Computed values

At the GGA-PBE level, Cs2NiBr6 in Fm-3m shows an energy of formation of -0.98 eV per atom.
According to r2SCAN meta-GGA, AgSiBTe4 in I-4 has an energy of formation of 0.03 eV per atom.
At the r2SCAN meta-GGA level, GdAu2Sn in Fm-3m shows a largest atomic moment of 7.07 μB, a magnetisation of 0.00 T, a size of the spin polarisation at Fermi level of 0.0 % and a lead of parallel spins over the best other order of -13 meV per magnetic atom.
At the GGA-PBEsol level, Al2Pt in I4/mmm (remark: without LO-TO splitting) shows a top optical phonon of 438 cm⁻¹.
At the GGA-PBE level, HgCrF6 in R-3 shows an energy of formation of -2.07 eV per atom.
At the HSE06@PBE level, half-Heusler LiZnAs in F-43m (at 4 GPa) shows a calculated smallest direct gap of 1.885 eV. In experiments on LiZnAs (F-43m) at ambient pressure, the band gap is 1.51 eV.
At the r2SCAN meta-GGA level, osbornite (TiN) ((110) in-plane biaxial strain of +1%) shows a resistivity at 300 K of 18.3 μΩ cm. In the lab, unstrained TiN (Fm-3m) shows a resistivity of 25 μΩ cm (bulk).
According to r2SCAN meta-GGA, Nb5AlSn3 in P63/mcm has a volume of 18.7 Å³ per atom.
According to RPBE, CsCl-type MgPd in Pm-3m ((001) in-plane biaxial strain of +2%) has a volume of 16.7 Å³ per atom. Experiment gives unstrained MgPd (Pm-3m) a volume of 15.78 Å³/atom (diffraction).
At the GGA-PBE level, Li8LaSi4 in I4/mmm shows a density of 2.39 g/cm³, an energy above competing phases of 142 meV/atom, a cohesive energy of 2.94 eV/atom and a states at Fermi level of 0.52 per eV per atom.
At the HSE06@PBE level, ordered Hf0.5Zr0.5O2(010) surface in P21/m (film thickness 5.4 Å) shows a surface ionization energy of 6.69 eV.
At the r2SCAN+rVV10 level, Tl2CdSe2 in Pmc21 shows an energy of formation of -0.46 eV per atom.
According to r2SCAN meta-GGA, diamond cubic Si in Fd-3m has a bulk modulus of 97 GPa. In experiments on it, the bulk modulus is 98 GPa (cubic diamond, 298 K).
At the r2SCAN meta-GGA level, W7Ta in P-4m2 shows a lowest optical phonon at the zone centre (negative if imaginary) of 102.9 cm⁻¹.
According to GGA-PBEsol, Cu4I3Br in P-43m (remark: doubtful) has a mean electronic relative permittivity of 6.661 and a long-wavelength refractive index (mean over directions) of 2.581.
At the r2SCAN meta-GGA level, NaNiS2 in R3m shows an energy of formation of -0.72 eV per atom.
At the r2SCAN meta-GGA level, LuNi2In7 in I4/mmm shows a net moment of 0.00 μB per atom.
According to GGA-PBEsol, B1 TiC ((001) in-plane biaxial strain of +2.4%) has a density of 4.843 g/cm³, a mean distance to the nearest neighbour of 2.125 Å, a shortest distance from C to its first shell of neighbours of 2.125 Å, a longest distance from C to its first shell of neighbours of 2.198 Å and a strain normal to the (001) plane of -1.021 %. Measurements on unstrained TiC (Fm-3m) find a density of 4.9 g/cm³ (fibre).
At the PBE+D3(BJ) level, a sheet of ZrMoS4 in Pmmn (1 layer) shows a cleavage energy of 0.51 J/m².
According to r2SCAN meta-GGA, Li8V2O9 in P-1 has a volume of 10.4 Å³ per atom.
At the r2SCAN meta-GGA level, Sc4Os7Si6 in Im-3m shows a density of 10.85 g/cm³, a cohesive energy of 6.60 eV/atom and a states at Fermi level of 0.84 per eV per atom.
According to r2SCAN, averaged at 300 K, InTeI in P21/c has a mean hole mass of 1.28 mₑ.
At the r2SCAN+U level, MnSO4 in Cmcm shows a largest atomic moment of 4.24 μB, a magnetisation of 0.00 T and a lead of parallel spins over the best other order of -4.8 meV per magnetic atom. When it is measured, the ordered moment is 4.8 μB (for Mn, 4.2 K, neutron powder diffraction).
At the phonons alone in r2SCAN, at 300 K level, ZrNiPd2 in P4/mmm shows a mean free path of electrons at 300 K in r2SCAN of 38.9 nm.
At the r2SCAN+U level, Ba2MnO3 in C2/c shows a density of 5.86 g/cm³ and an energy above competing phases of -20 meV/atom.
At the WC level, ZrInN2 in P4/mmm (1:1 superlattice) shows an energy of formation of -0.70 eV per atom.
At the r2SCAN meta-GGA level, Ru2Al3 in I4/mmm shows a volume of 13.5 Å³ per atom.
According to HSE06 hybrid DFT, SnF3 in I4/mmm has a calculated least direct gap of 4.19 eV.
According to GGA-PBEsol, filled skutterudite YRu4P12 has a mean linear thermal expansion at 300 K in the full quasi-harmonic approximation by PBEsol of 7.4 10⁻⁶/K and a share of the other modes' expansion at 300 K that stiffening modes cancel, by PBEsol of 0.0 %.
According to CHGNet 0.3.0 (machine-learned potential), TiS in P4/nmm (remark: doubtful: it relaxed to a cell whose proportions differ from the given one's by over 8%) has a volume of 17.6 Å³ per atom. In experiments on TiS (R-3m), the volume is 14.86 Å³/atom (diffraction).
At the GGA-PBEsol level, ordered MgS0.5Te0.5 in P-4m2 shows a lowest optical phonon at the zone centre (negative if imaginary) of 84.10 cm⁻¹, a mean lattice thermal conductivity at 300 K of 9.699 W/(m K), a lattice thermal conductivity across the c axis at 300 K of 11.00 W/(m K), a lattice thermal conductivity along the c axis at 300 K of 7.092 W/(m K) and a mean lattice thermal conductivity at 300 K with a single isotope of each element of 10.18 W/(m K).
At the GGA-PBE level, TiReB4 in P63mc shows a density of 8.49 g/cm³, an energy above competing phases of 255 meV/atom, a cohesive energy of 6.85 eV/atom and a states at Fermi level of 0.29 per eV per atom.